Calculated properties

When Ba2BiCmO6 (space group P21/c, No. 14) is calculated with DFT-HSE06, the calculated bandgap energy is 2.20 eV.

We ran r²SCAN-L on the Hf-Ti-Ag compound HfTiAg2 (space group P4mm, No. 99) and found that its calculated bandgap energy is 0.00 eV.

When Sc4PAsBi2 (space group P2/m, No. 10) ((010) biaxial strain, ε = -1%) is calculated with DFT-HSE06, the calculated bandgap energy is 0.00 eV.

We ran DFT-HSE06 on potassium rhodium fluoride (KRhF6) (space group R-3, No. 148) (under 5 GPa pressure) and found that its calculated bandgap energy is 1.83 eV.

When LiGeTe2 (space group P-1, No. 2) is calculated with DFT-HSE06, the calculated bandgap energy is 0.99 eV.

When KNaWCl6 (space group P-31c) is calculated with DFT-HSE06, the calculated bandgap energy is 1.33 eV.

When the Hf-Ir-Sn compound HfIrSn (space group F-43m, No. 216) is calculated with optB88-vdW, the calculated bandgap energy is 0.00 eV.

When scandium zinc gallium germanide (Sc3ZnGa3Ge2) (space group P-62m, No. 189) is calculated with DFT-HSE06, the calculated bandgap energy is 0.00 eV.

When magnesium zinc selenide (MgZn2Se3) (space group Cc, No. 9) is calculated with DFT-HSE06, the calculated bandgap energy is 2.84 eV.

When cerium iridium palladium silicide (Ce2Ir3PdSi4) (space group P-4m2, No. 115) (under 10 GPa pressure) is calculated with DFT-PBEsol, the calculated bandgap energy is 0.00 eV.

We ran B3LYP on barium samarium titanium oxide (BaSm2Ti4O12) (space group Pm, No. 6) (remark: 4f levels left out) and found that its calculated bandgap energy is 4.12 eV.

We ran DFT-HSE06 on neodymium hafnate pyrochlore (remark: 4f levels left out) and found that its calculated bandgap energy is 5.52 eV. Experiment gives it a band gap of 5.0 eV (single crystal, ultraviolet absorption).

When Ba4Sr2Se3Te3 (space group P-1, No. 2) is calculated with DSH, the calculated bandgap energy is 3.00 eV.

When SnSi8C (space group R3m, No. 160) is calculated with HSEsol, the calculated bandgap energy is 0.00 eV.

We ran HISS on zinc tantalum nitride (Zn2TaN3) (space group Cmc21, No. 36) and found that its calculated bandgap energy is 4.15 eV. Experiment gives Zn2TaN3 (alloy, P63mc) a band gap of 2.4 eV (film, UV-Vis absorption).

We ran DFT-HSE06 on strontium gold antimonide (SrAuSb) (space group I41md, No. 109) and found that its calculated bandgap energy is 0.00 eV.

When gallium aluminum arsenide (GaAl2As3) (space group C2221, No. 20) is calculated with evGW0@r²SCAN, the calculated bandgap energy is 1.89 eV.

We ran DFT-PBEsol on mercury zinc telluride (HgZn3Te4) (space group Amm2, No. 38) and found that its calculated bandgap energy is 0.51 eV.

We ran DFT-HSE06 on Pb4(BO3)2(SO4) (space group P21/c, No. 14) and found that its calculated bandgap energy is 4.21 eV. In the lab, it shows a band gap of 4.03 eV (monoclinic).

When MgSiSb2 (space group Cm, No. 8) is calculated with TPSS, the calculated bandgap energy is 0.00 eV.

When ruthenium sulfide (Ru3S8) (space group R-3, No. 148) is calculated with DFT-r2SCAN, the calculated bandgap energy is 0.00 eV.

We ran r²SCAN+rVV10 on SbSBr (antimony sulfobromide) (space group C2/m, No. 12) (under 2 GPa pressure) and found that its calculated bandgap energy is 1.56 eV. Experimentally, SbSBr (Pnma) at ambient pressure has a band gap of 2.2 eV (single crystal, photoconductivity spectrum).

We ran GAM on silver titanium telluride (Ag4TiTe4) (space group I-42m, No. 121) ((110) biaxial strain, ε = -4.5%) and found that its calculated bandgap energy is 0.82 eV.

When Al4AsBi3 (space group Pmm2, No. 25) (constrained to the Al4AsSb3 lattice) is calculated with DFT (LDA), the calculated bandgap energy is 0.15 eV.

When P2Se3 (diphosphorus triselenide) (space group P21/c, No. 14) is calculated with DFT-HSE06, the calculated bandgap energy is 2.48 eV.

We ran DFT-r2SCAN on Cu4Hg2SnPbSe8 (space group Imm2, No. 44) and found that its calculated bandgap energy is 0.00 eV.

We ran DFT-r2SCAN on lithium magnesium nitride (LiMg2N2) (space group P-3m1, No. 164) and found that its calculated bandgap energy is 0.00 eV.

When Ce2HfNbN5 (space group Cmc21) is calculated with DFT-HSE06, the calculated bandgap energy is 0.65 eV.

When GaAu2Cu9 (space group P-3m1) is calculated with DFT-HSE06, the calculated bandgap energy is 0.00 eV.

When lithium barium neptunium selenide (LiBaNpSe3) (space group Cmcm, No. 63) is calculated with DFT-HSE06, the calculated bandgap energy is 1.30 eV.

When barium lanthanum zirconium nitride (BaLaZrN3) (space group P21/m, No. 11) is calculated with DFT-HSE06, the calculated bandgap energy is 1.73 eV.

When C35H30BrFN4O4 (space group P1, No. 1) is calculated with r²SCAN+rVV10, the calculated bandgap energy is 2.45 eV.